Computed values

## HfPdPtGa (space group F-43m)
r2SCAN results
N(EF): 0.47 per eV per atom

## PbBa₂ (space group Pnma), electron carriers
HSE06 + SOC results
thermoelectric power (TEP) at 300 K with doping of 1e+18 per cubic centimetre: -360 μV K⁻¹
thermoelectric power (TEP) at 300 K with doping of 1e+19 per cubic centimetre: -175 μV K⁻¹
thermoelectric power (TEP) at 300 K with doping of 1e+20 per cubic centimetre: -62 μV K⁻¹
thermoelectric power (TEP) at 300 K with doping of 1e+21 per cubic centimetre: -32 μV K⁻¹

## V₈DyO₁₂ (space group Imm2)
a test of r2SCAN+U's magnetic order (no splitting calculated) results
HSE06 mean altermagnetic band splitting: 0.000 eV

## inverse spinel Al₂NiO₄ (space group Imma)
PBEsol+U results
wavenumber ν̃ of the most intense IR line: 472 cm-1
integrated IR intensity (strongest peak): 848 km/mol
infrared intensity sum: 5030 km/mol
highest longitudinal-optic (LO) polar mode frequency: 801 cm-1

## Ag₃RbTe₂ (space group P-3m1)
WC results
remark: doubtful: it relaxed to a cell whose proportions differ from the given one's by over 8%
volume per atom: 33.1 Å^3/atom
experiment: Ag3RbTe2 (C2/m): volume 28.47 Å³/atom (diffraction)

## MoFr₂Br₆ (space group Fm-3m)
r2SCAN+U+rVV10 results
mean Fr Bader volume: 40.3 Å³
mean Mo Bader volume: 13.7 Å³
mean Br Bader volume: 36.4 Å³

## orthorhombic V₂C
r2SCAN+D3 results
longitudinal sound speed: 8.62 km s⁻¹
S-wave velocity VS: 4.67 km s⁻¹
Debye temperature θD: 705 K
experiment: VC0.5 (alloy, orthorhombic, Pbcn): Debye temperature 490 K (calorimetric)

## monoclinic ZrO₂, In incorporated on the Zr sublattice, optimal growth conditions for forming the defect
r2SCAN with HSE06 band edges results
remark: further charges may be stable
energy of formation for net charge -1 with the electron chemical potential at the VBM: 3.01 eV

## IrNdP (space group I4₁md)
r2SCAN results
optical dielectric constant (real part, 633 nm): 3.3
ε2 at 633 nm: 17

## SnInPt₂ (space group P4/mmm)
BEEF-vdW results
calculated bandgap: 0.00 eV

## TaInBa₂O₆ (space group Fm-3m)
HSE06 results
enthalpy of formation: -2.77 eV per atom

## PtNa₂I₆ (space group R-3), uniaxial strain ∥ [11-20]: -1.5%
r2SCAN+D3(BJ) results
lowest zone-center optical phonon frequency (negative if imaginary): 33.33 cm-1

## Y₄La (space group I4/m)
r2SCAN results
dNN(Y–Y): 3.63 angstrom
La–Y nearest-neighbor distance: 3.65 angstrom

## BeFe₂ (space group I4/mcm)
r2SCAN results
max. atomic moment: 2.67 Bohr magnetons
μ_0M_s: 1.87 T
absolute value of the spin polarization at EF: 34 %
E(lowest non-FM order) − E(FM): 178 meV per magnetic atom

## MoCrB₂ (space group Amm2)
mBEEF results
electronic density of states near the Fermi level (within about 0.2 eV): 0.497 states/eV per atom
average Fermi velocity: 4.533 10⁵ m/s

## Ba2HfTaO6 (space group Fm-3m)
r2SCAN results
elastic constant C11: 355 GPa
elastic constant C12: 96.2 GPa
elastic constant C44: 82.6 GPa

## Ti₉C₆Sb₂ (space group C2/m)
r2SCAN results
remark: the magnetic order is undecided
E(lowest non-FM order) − E(FM): 1 meV per magnetic atom

## InSbV2O8 (space group P2)
HSE06 results
volume per atom: 19.9 Å^3/atom

## PbC₄N₆ (space group Pnma)
r2SCAN results
average net Bader charge per Pb atom: 1.53 e
average net Bader charge per C atom: 1.79 e
average net Bader charge per N atom: -1.45 e

## Ho₂O₂Se (space group P-3m1), electron carriers
r2SCAN + SOC results
thermoelectric power (TEP) at 600 K with doping of 1e+18 per cubic centimetre: -589 μV K⁻¹
thermoelectric power (TEP) at 600 K with doping of 1e+19 per cubic centimetre: -392 μV K⁻¹
thermoelectric power (TEP) at 600 K with doping of 1e+20 per cubic centimetre: -205 μV K⁻¹
thermoelectric power (TEP) at 600 K with doping of 1e+21 per cubic centimetre: -73 μV K⁻¹

## Ba₂PCl (space group R-3m)
r2SCAN+rVV10 results
r.m.s. amplitude of thermal vibration of Ba along the c-axis at T = 298 K: 0.114 angstrom
rms displacement of Ba perpendicular to c at 298 K: 0.110 angstrom
r.m.s. amplitude of thermal vibration of P along the c-axis at T = 298 K: 0.128 angstrom
rms displacement of P perpendicular to c at 298 K: 0.105 angstrom
r.m.s. amplitude of thermal vibration of Cl along the c-axis at T = 298 K: 0.132 angstrom
rms displacement of Cl perpendicular to c at 298 K: 0.149 angstrom

## Pd₄Ca₂Ge₃Sb (space group P-4m2)
r2SCAN results
Ca 3d partial density of states at the Fermi level per eV per Ca atom: 0.32
Pd 4d partial density of states at the Fermi level per eV per Pd atom: 0.28
Ge 4s partial density of states at the Fermi level per eV per Ge atom: 0.066
Ge 4p partial density of states at the Fermi level per eV per Ge atom: 0.54
Sb 5s partial density of states at the Fermi level per eV per Sb atom: 0.058
Sb 5p partial density of states at the Fermi level per eV per Sb atom: 0.39

## chalcopyrite GaInP₂, Ga-site vacancy
r2SCAN with HSE06 band edges results
PL FWHM (300 K, hole capture, initial charge -3): 0.20 eV

## AuAgIr₂Lu₄C₂ (space group I4/mmm), [100]–[001] shear strain: +3.38%
PBEsol results
electronic density of states near the Fermi level (within about 0.2 eV): 0.276 states/eV per atom
E_strain: 3.046 meV/atom
stress in shear: 1.648 GPa

## NbFr₂Br₆(110) surface (space group Fm-3m), d_slab = 11.4 Å
PBEsol results
electronic density of states near the Fermi level (within about 0.2 eV): 1.276 states/eV per atom

## CuPdSr₂As₄(110) surface (space group Amm2), d_slab = 7.9 Å
r2SCAN results
electronic density of states near the Fermi level (within about 0.2 eV): 0.437 states/eV per atom

## BaAl₂O₇B₂ (space group R32), small electron polaron
r2SCAN results
trapping energy: 0.16 eV
level position below the CBM: 2.51 eV
energy cost of the lattice distortion: 2.35 eV

## TiPdAu (space group I4mm), -3% uniaxial strain along [110]
PBEsol+DMFT results
long-time d-shell moment in the paramagnet (maximum over sites): 0.144 Bohr magnetons
instantaneous d-shell moment (maximum over sites): 1.609 Bohr magnetons
quasiparticle mass enhancement factor m*/mb: 1.162

## CrLiGe₂O₆ (space group C2/c)
HSE06 results
calculated bandgap: 4.59 eV

## NdIO₅ (space group C2/c), Br incorporated on the O sublattice
r2SCAN, against HSE06's band edges results
remark: 4f levels left out
donor ionization energy: 1.04 eV
acceptor level above the VBM: 2.06 eV
deepest defect level measured from the nearest band edge: 1.04 eV

## CoMnTiSi (space group F-43m)
r2SCAN results
remark: without LO-TO splitting
highest-frequency Γ mode without LO–TO splitting: 345 cm-1

## MoO₅P (space group P4/n)
HSE06 results
me* (lightest direction): 1.7 m_e
largest eigenvalue of the electron effective-mass tensor: 2.5 m_e
electron density-of-states effective mass: 3.3 m_e
conduction band effective density of states Nc at 300 K: 1.5e+20 per cm³
valence-band hole effective mass: 6.2 m_e
smallest eigenvalue of the hole effective mass tensor: 5.3 m_e